Computed values

Calculations on Te$_2$Se (Cmcm) with r²SCAN+rVV10 yield an energy above the convex hull of 89 meV atom⁻¹, a cohesive energy per atom of 2.50 eV per atom, a Fermi-level density of states of 0.60 per eV per atom, an unrenormalized Sommerfeld coefficient γ$_0$ of 4.20 mJ/(mol K²), a theoretical density of 5.61 g/cm3 and a formation energy with SOC of 0.068 eV per atom. With DFT (r2SCAN), we obtain for CuInSn (C2/m) an energy above the convex hull of 87 meV atom⁻¹, a cohesive energy per atom of 3.14 eV per atom, a Fermi-level density of states of 0.37 per eV per atom, an unrenormalized Sommerfeld coefficient γ$_0$ of 2.64 mJ/(mol K²), a theoretical density of 7.78 g/cm3 and a formation energy with SOC of 0.048 eV per atom. Calculations on Lu$_2$ZrO$_5$ (Cmcm) with r²SCAN, quasi-harmonic to first order, at constant pressure, with the electrons' part, if any yield a heat capacity at constant pressure at 300 K (r2SCAN) of 158.4 J/(mol K). As measured, LaVO4 (P21/c) has a linear thermal expansion coefficient of 9.74 10⁻⁶/K (303 to 1173 K, high-temperature powder XRD). With DFT (PBEsol), we obtain for tetragonal lanthanum vanadate (LaVO4) a coefficient of linear expansion at 300 K averaged over the three principal axes of 3.347 ppm/K, a mean Gruneisen parameter ⟨γ⟩ (300 K) of 0.535, a heat capacity at constant pressure (300 K) of 114.00 J/(mol K) and a 298.15 K entropy of 127.50 J/(mol K). With DFT (r2SCAN), we obtain for ThIr$_2$Ge$_2$ (P4/nmm) an energy above the convex hull of 0.0 meV atom⁻¹, a cohesive energy per atom of 6.48 eV per atom, a Fermi-level density of states of 0.55 per eV per atom, an unrenormalized Sommerfeld coefficient γ$_0$ of 6.55 mJ/(mol K²), a theoretical density of 13.78 g/cm3 and a formation energy with SOC of -0.879 eV per atom. With DFT (r2SCAN), we obtain for Ca2MnN3 (P-1) a vibrational entropy S$_{vib}$ at T = 50 K of 5.4 J/(mol K), a vibrational entropy S$_{vib}$ at T = 100 K of 26.4 J/(mol K), a vibrational entropy S$_{vib}$ at T = 200 K of 76.2 J/(mol K), a vibrational entropy S$_{vib}$ at T = 298 K of 118.2 J/(mol K), a vibrational entropy S$_{vib}$ at T = 600 K of 207.6 J/(mol K) and a vibrational entropy S$_{vib}$ at T = 1000 K of 280.8 J/(mol K). With DFT (r2SCAN), we obtain for Y3Bi5O12 (I-43m) a C$_v$(50 K) of 102 J/(mol K), a C$_v$(100 K) of 212 J/(mol K), a C$_v$(200 K) of 346 J/(mol K), a C$_v$(298 K) of 412 J/(mol K), a C$_v$(600 K) of 472 J/(mol K) and a C$_v$(1000 K) of 490 J/(mol K). Calculations on TiCuFeAl (F$\bar{4}$3m) with PBEsol+DMFT yield a linear specific heat coefficient γ of 10.776 mJ/(mol K²).